Simulation summary

With PBEsol+DMFT, we obtain for the Co-Cu-Ag-Pt compound Co₂Cu₄AgPt (Pmm2, orthorhombic) an electronic heat capacity coefficient γ of 92.00 mJ/(mol K²).
Calculations on the strontium molybdenum oxide SrMoO₃ (Imma, orthorhombic) with PBEsol+DMFT yield an electronic heat capacity coefficient γ of 6.305 mJ/(mol K²). As measured, it has a Sommerfeld coefficient of 7.9 mJ/(mol K²) (roughly, from the heat capacity, on single crystals).
Calculations on the Ta-Ru compound TaRu₃ (Pm3̄m, cubic) with PBEsol+DMFT yield an electronic heat capacity coefficient γ of 11.612 mJ/(mol K²).
Calculations on CoNiW2P4 (P-3m1) (+1.5% shear strain between [0001] and [1-100]) with PBEsol+DMFT yield an electronic heat capacity coefficient γ of 7.464 mJ/(mol K²).
Calculations on the Ti-Pd-In compound Ti₃Pd₄In₂ (P3̄m1, trigonal) with PBEsol+DMFT yield an electronic heat capacity coefficient γ of 26.838 mJ/(mol K²).
Calculations on a (100) slab of Co-Cu compound Co₂Cu₅ (C2/m, monoclinic) (4.1 Å slab) with PBEsol+DMFT yield an electronic heat capacity coefficient γ of 140.98 mJ/(mol K²).
With PBEsol+DMFT, we obtain for the zirconium titanium germanide ZrTiGe (I4/mmm, tetragonal) an electronic heat capacity coefficient γ of 9.426 mJ/(mol K²).
Calculations on a (001) slab of Pt-Ni compound Pt₅Ni₄ (C2/m, monoclinic) (7.6 Å slab) with PBEsol+DMFT yield an electronic heat capacity coefficient γ of 65.259 mJ/(mol K²).
Calculations on cubic Laves phase Co₂Nb with PBEsol+DMFT yield an electronic heat capacity coefficient γ of 14.562 mJ/(mol K²). Experiment gives Co2Nb (Fd-3m) a Sommerfeld coefficient of 18.9 mJ/(mol K²) (MgCu2 type).
Calculations on the tantalum molybdenum silicide Ta₃MoSi₂ (Fmm2, orthorhombic) with PBEsol+DMFT yield an electronic heat capacity coefficient γ of 12.360 mJ/(mol K²).
Calculations on Pd5HgSe (P4/mmm) with PBEsol+DMFT yield an electronic heat capacity coefficient γ of 6.230 mJ/(mol K²).
Calculations on HfVSe4 (P-3m1) (2 + 2 superlattice) with PBEsol+DMFT yield an electronic heat capacity coefficient γ of 27.006 mJ/(mol K²).
Calculations on the Mn-Co-Ir compound Mn₄CoIr₇ (C2, monoclinic) with PBEsol+DMFT (remark: not the ground state) yield an electronic heat capacity coefficient γ of 77.40 mJ/(mol K²).
Calculations on a (110) slab of W-Mn-Ga compound WMn₂Ga (Fm3̄m, cubic) (6.2 Å slab) with PBEsol+DMFT yield an electronic heat capacity coefficient γ of 55.84 mJ/(mol K²).
Calculations on Nb2Co (I4/mcm) with PBEsol+DMFT yield an electronic heat capacity coefficient γ of 7.155 mJ/(mol K²).
Calculations on the V-Pd-Ni compound VPd₂Ni (P4/mmm, tetragonal) with PBEsol+DMFT yield an electronic heat capacity coefficient γ of 23.628 mJ/(mol K²).